DFT results

Sc$_2$TeS$_2$ [No. 71]
functional: r²SCAN+rVV10
shear modulus: 34 GPa
Young's modulus of elasticity: 85 GPa

Sc$_4$Ni$_3$Pt$_2$ [No. 12]
functional: r²SCAN
number of 3d electrons per scandium atom in filled states: 1.9
occupied Sc 3d band centre relative to E$_F$: -2.50 eV
number of 3d electrons per nickel atom in filled states: 8.9
occupied Ni 3d band centre relative to E$_F$: -1.97 eV
number of 5d electrons per platinum atom in filled states: 9.0
occupied Pt 5d band centre relative to E$_F$: -4.01 eV

Sr3Au8 [Immm]
functional: r²SCAN
ρ$_{calc}$: 11.64 g/cm3
decomposition energy ΔE$_d$ (compound minus competing phases): 27 meV atom⁻¹
cohesive energy E$_c$: 3.63 eV per atom
Fermi-level density of states: 0.31 per eV per atom

Ni$_2$Co$_3$Pd [No. 187], -1.5% biaxial strain in the (11-20) plane, other dimensions held
functional: GGA-PBEsol
lowest zone-center optical phonon frequency (negative if imaginary): 76.43 cm-1

monolayer MoTe2 on IrTe2
functional: r²SCAN+rVV10
equilibrium interlayer distance d$_{eq}$: 3.50 Å
contact work function: 5.13 eV

Na$_{0.5}$K$_{0.5}$NbO$_3$–SrSnO$_3$ heterointerface (substrate: SrSnO$_3$(001))
functional: a dielectric-dependent hybrid+SOC
valence band offset (Na0.5K0.5NbO3 relative to SrSnO3): 0.710 eV
computed bandgap of Na0.5K0.5NbO3: 2.87 eV
computed bandgap of SrSnO$_3$: 4.28 eV

YCuZn$_2$ [No. 63]
functional: r²SCAN
B$_0$: 88 GPa

hexagonal tungsten carbide [No. 187]
functional: r²SCAN-L
volume per atom: 10.5 Å^3/atom
lab value: volume = 10.38 Å³/atom (300 K, diffraction)